Computed values

r²SCAN predicts that ZnPdSr<sub>3</sub> (P2<sub>1</sub>/m) has an energy above hull of 45 meV/atom, a cohesive energy of 2.52 eV/atom, a states at Fermi level of 0.83 per eV per atom, an unenhanced Sommerfeld coefficient of 9.75 mJ/(mol K²) and a density of 4.14 g/cm³.
PBEsol+DMFT gives Zn<sub>2</sub>MgMo (P4/mmm) an electronic heat capacity coefficient γ of 5.180 mJ/(mol K²).
r2SCAN, quasi-harmonic to first order, at constant pressure, with the electrons' part, if any predicts that Ru<sub>3</sub>W (P6<sub>3</sub>/mmc) has a heat capacity at constant pressure at 300 K by r2SCAN of 98.0 J/(mol K).
r2SCAN+rVV10 predicts that amorphous W-doped Al<sub>2</sub>O<sub>3</sub> (15 cation % W) (remark: a learned potential made the glass) has a vibrational entropy at 300 K of 1.76 k_B per atom and a zero-point energy of 88.2 meV/atom.
r2SCAN, harmonic predicts that Ca7YPd8 (Pm-3m) has a ratio of the lowest phonon gap's upper edge to its lower (1 if there is no gap) by r2SCAN of 1.11, a zero-point energy by r2SCAN of 22.1 meV per atom and a vibrational entropy at 298 K by r2SCAN of 682 J/(mol K).
r²SCAN predicts that Au<sub>3</sub>Sb (Pm-3m) has an energy above hull of 144 meV/atom, a cohesive energy of 3.08 eV/atom, a states at Fermi level of 0.31 per eV per atom, an unenhanced Sommerfeld coefficient of 2.92 mJ/(mol K²), a density of 15.21 g/cm³ and a formation energy with spin-orbit coupling of 0.143 eV/atom.
r2SCAN, harmonic, at constant volume predicts that Sc<sub>17</sub>B<sub>36</sub>Sb (R-3m) has a harmonic heat capacity at 298 K by r2SCAN of 869 J/(mol K).
r²SCAN predicts that calcium magnesium silicide (CaMgSi) (P4/nmm) has an entropy at 298.15 K of 83.46 J/(mol K).
GGA-PBEsol gives vanadium digermanide (VGe<sub>2</sub>) (I4/mmm) an entropy at 298.15 K of 87.33 J/(mol K).
PBEsol+DMFT predicts that PdFeSe<sub>4</sub> (P2<sub>1</sub>/c) has an electronic heat capacity coefficient γ of 15.240 mJ/(mol K²).
r2SCAN+rVV10 predicts that TaNb2Te6 (C2/m) has an energy above hull of 10 meV/atom, a cohesive energy of 4.60 eV/atom, a states at Fermi level of 0.35 per eV per atom, an unenhanced Sommerfeld coefficient of 7.47 mJ/(mol K²), a density of 7.85 g/cm³ and a formation energy with spin-orbit coupling of -0.497 eV/atom.
r²SCAN gives Ni<sub>4</sub>TiZr<sub>2</sub>As<sub>4</sub> (Pm) an energy above hull of 48 meV/atom, a cohesive energy of 5.00 eV/atom, a states at Fermi level of 0.22 per eV per atom, an unenhanced Sommerfeld coefficient of 5.8 mJ/(mol K²) and a density of 7.39 g/cm³.
PBEsol+DMFT gives RuScLi<sub>2</sub>O<sub>6</sub> (Fm-3m) an electronic heat capacity coefficient γ of 9.99 mJ/(mol K²).
PBEsol+DMFT gives CuCo<sub>5</sub>Ti<sub>6</sub> (Immm) an electronic heat capacity coefficient γ of 59.76 mJ/(mol K²).
r²SCAN predicts that BaCaAlF7 (P2/c) has an isochoric heat capacity (50 K) of 40 J/(mol K), an isochoric heat capacity (100 K) of 99 J/(mol K), an isochoric heat capacity (200 K) of 173 J/(mol K), an isochoric heat capacity (298 K) of 207 J/(mol K), an isochoric heat capacity (600 K) of 237 J/(mol K) and an isochoric heat capacity (1000 K) of 245 J/(mol K).
r²SCAN gives Pd<sub>4</sub>La<sub>3</sub>Ge<sub>4</sub> (Immm) an energy above hull of 0.0 meV/atom, a cohesive energy of 4.94 eV/atom, a states at Fermi level of 0.64 per eV per atom, an unenhanced Sommerfeld coefficient of 16.5 mJ/(mol K²) and a density of 7.99 g/cm³. In experiments on it, the Sommerfeld coefficient is 27 mJ/(mol K²) (below 5 K, by relaxation calorimetry, on a polycrystal).